DFT results

| crystal | space group | system | method | result | observed |
|---|---|---|---|---|---|
| AgSc(CO$_{3}$)$_{2}$ | C2/c | - | r2SCAN meta-GGA | Ag 4d orbital occupancy per atom 9.9; Ag 4d-band center vs. VBM (occupied states) -1.54 eV; Sc 3d orbital occupancy per atom 1.1; Sc 3d-band center vs. VBM (occupied states) -4.36 eV; C 2p orbital occupancy per atom 1.4; C 2p-band center vs. VBM (occupied states) -6.75 eV | - |
| foordite SnNb$_{2}$O$_{6}$ | - | -2.4% [100] uniaxial strain | r2SCAN meta-GGA | V/N 12.9 A^3/atom | unstrained SnNb2O6 (C2/c): volume 12.87 Å³/atom (diffraction) |
| LiBaBS$_{3}$ | P2$_{1}$/c | conduction-band electrons | HSE06+SOC | thermopower at 300 K for a doping level of 1e+18 cm⁻³ -457 uV/K; thermopower at 300 K for a doping level of 1e+19 cm⁻³ -263 uV/K; thermopower at 300 K for a doping level of 1e+20 cm⁻³ -99 uV/K; thermopower at 300 K for a doping level of 1e+21 cm⁻³ -31 uV/K | - |
| Ba$_{2}$SrCa$_{6}$ | C2/m | - | r2SCAN meta-GGA | formation energy from the elements 0.01 eV/atom | - |
| Pr$_{2}$Sn$_{2}$O$_{7}$ pyrochlore | - | - | r2SCAN meta-GGA | bulk modulus B 178 GPa | - |
| CaPdZn$_{2}$Ge | Imm2 | - | r2SCAN meta-GGA | bare intraband plasma frequency ħω_p 5.59 eV; minimum unscreened plasma energy over polarizations 5.14 eV; lowest-energy plasmon 13.08 eV; negative of the ratio of the real to the imaginary part of the permittivity at 633 nm 0.62; absorptance averaged over the solar spectrum in the opaque limit 36 %; visible light transmittance of a 10 nm film 36 % | - |
| CsPt2Se3 | R-3m | (0001) surface | r2SCAN meta-GGA | surface ionization potential (IP) 3.29 eV | - |
| Rh2CoGa | P4/mmm | - | r2SCAN meta-GGA | on-site magnetic moment m_Rh 0.49 Bohr magnetons; on-site magnetic moment m_Co 2.29 Bohr magnetons | - |
| AlSiTe$_{3}$ | P$\bar{3}$1m | T/K = 300 | r²SCAN+rVV10 | lattice thermal conductivity κ$_{L}$ of an individual 100 nm crystallite along the a axis 4.3 W/(m·K); lattice thermal conductivity along the b axis within a single 100 nm grain 4.3 W/(m·K); κ$_{L}$ along c in a single 100 nm grain 0.55 W/(m·K) | - |
| Mg$_{2}$ZnBi$_{2}$ | Ibam | - | r²SCAN+rVV10 | first-neighbor distance r(Zn–Bi) 2.84 Å; first-neighbor distance r(Mg–Bi) 3.00 Å | - |
| K$_{2}$AgNiCl$_{6}$ | I4/m | - | r²SCAN+U | formation energy from the elements -1.36 eV/atom | - |
| Mo$_{2}$Ir$_{3}$Ni$_{3}$ | P$\bar{6}$m2 | - | RPA@r²SCAN | formation energy from the elements -0.20 eV/atom | - |
| Ag2Cr2TiS6 | P-31m | - | r²SCAN+SOC | magnetocrystalline anisotropy energy per unit volume -0.059 MJ/m³; MCA energy -0.037 meV per magnetic atom | - |
| antiperovskite Ca$_{3}$SnO | - | +0.75% isotropic strain within the (110) plane | HSE06 hybrid DFT | V/N 22.8 A^3/atom | unstrained Ca3SnO (Pm-3m): volume 22.59 Å³/atom (diffraction) |
| Zn$_{3}$In$_{2}$O$_{6}$ | P1 | - | r2SCAN meta-GGA | electron effective mass at 3° from the normal to the ab plane 0.22 mₑ; effective electron mass m*$_{e}$ (⊥ to that direction) 0.20 mₑ | - |
| MnB$_{4}$O$_{7}$ | Cmcm | - | r²SCAN+U | d ln μ/d ln V of the magnetic moment μ 0.03; bulk modulus 221 GPa | - |
| Rb2LiEuBr6 | Fm-3m | - | HSE06 hybrid DFT | computed E$_{g}$ 1.45 eV | - |
| HgZn$_{7}$Te$_{8}$ | P3m1 | - | DFT (PBEsol) | computed minimum direct band gap 0.522 eV | - |
| Ag4PtCu3 | C2/m | - | r2SCAN meta-GGA | V/N 15.0 A^3/atom | - |
| CTe$_{2}$ | Pnma | - | HSE06+D3 | length of lattice vector a 9.347 Å; length of lattice vector b 7.520 Å; c-axis lattice parameter 6.495 Å; calculated density 3.888 g/cm3; nearest-neighbor distance averaged over all atoms 1.898 Å | - |
| ScZrCo$_{4}$ | F$\bar{4}$3m | - | r2SCAN meta-GGA | net magnetic moment μ 0.63 Bohr magnetons per atom | - |
| MgPtIn | F$\bar{4}$3m | - | LAK | V/N 21.9 A^3/atom | - |
| RbAu(SeO$_{4}$)$_{2}$ | C2/m | T/K = 300 | r2SCAN meta-GGA | cutoff frequency for 50% of the phonon heat transport 60 cm-1; cutoff frequency for 90% of the phonon heat transport 473 cm-1 | - |
| RbCdScS$_{3}$ | P2$_{1}$/m | - | HSE06 hybrid DFT | computed smallest direct band-gap energy E$_{g}$,dir 3.20 eV; computed band gap in the presence of spin-orbit coupling 3.19 eV | - |